Calculated properties

SrTaAsO₆ in P312, #149 was studied in DFT (r2SCAN), where its compression modulus equals 112 GPa.
Within DFT (r2SCAN), Zr₂ZnN in Cmcm, #63 is found to have a Drude plasma frequency of 3.14 eV, a root mean square (RMS) electron velocity on the Fermi surface of 3.47 ×10⁵ m/s, a λ × ρ_0 of 18.5 ×10⁻¹⁶ Ω m², a min. plasma freq. of 2.32 eV, a highest plasma frequency ω_p in any direction of 4.15 eV and a resistivity × MFP along the best axis of 10.4 ×10⁻¹⁶ Ω m².
Within DFT-PBEsol, TiVPbC in P-3m1 is found to have a ρ of 9.06 g/cm^3, an energy above the lowest-energy combination of other phases of 80 meV atom⁻¹ and an electronic density of states at the Fermi level N(E_F) of 0.54 per eV per atom.
Within LDA (VWN), RbTaO₃ in Pm3̄m, #221 is found to have a calculated VBM–CBM gap of 2.00 eV.
Within DFT (r2SCAN), Rb₂LiAlH₆ in P3̄m1, #164 is found to have a zz component of the H electric-field-gradient tensor in its principal axis system of 0.47 ×10²¹ V/m², an electric field gradient asymmetry η at the hydrogen nucleus of 0.33, a H NQCC (absolute value) of 0.033 MHz and a position of the highest-frequency peak in the hydrogen NQR spectrum of 0.027 MHz.
C14H17NO5 in P21 was studied in r2SCAN+rVV10, where its nearest-neighbour C–H distance equals 1.08 Å, its nearest-neighbour C–O distance equals 1.21 Å, its nearest-neighbour O–N distance equals 1.22 Å and its C–C nearest-neighbor distance equals 1.39 Å.
Ca₂PtO₄ in Imma, #74 was studied in DFT (r2SCAN), where its atomization energy per atom with SOC equals 5.09 eV atom⁻¹.
scheelite-type SrMoO₄ was studied in hybrid DFT (HSE06), where its calculated E_g^dir equals 5.25 eV and its calculated electronic band gap E_g with SOC included equals 5.25 eV.
RbK₂TlI₄ in P2/m, #10 was studied in r2SCAN+rVV10, where its single-axis rms displacement u_rms (Rb, 0 K) equals 0.058 Å, its single-axis rms displacement u_rms (K, 0 K) equals 0.070 Å, its single-axis rms displacement u_rms (Tl, 0 K) equals 0.050 Å and its single-axis rms displacement u_rms (I, 0 K) equals 0.054 Å.
LiO2 in Cccm was studied in hybrid DFT (HSE06), where its mean atomic volume equals 12.4 Å³/atom. Experimentally, LiO2 (Fm-3m) has a volume of 8.59 Å³/atom (diffraction).
Within r2SCAN+U shifted to the HSE06 gap, rutile FeF₂ is found to have a long-wavelength index of refraction of 1.55, a high-frequency relative permittivity of 2.39, a RI at 589 nm of 1.56, a zero-frequency electronic birefringence Δn(0) of 0.004, a Δn(589 nm) of 0.004 and a V_d of 57. Experiment gives it a refractive index of 1.514 (at 589 nm, middle principal value).
Co₂AgCu in P4mm, #99 was studied in EAM (force field), where its mean atomic volume equals 13.1 Å³/atom.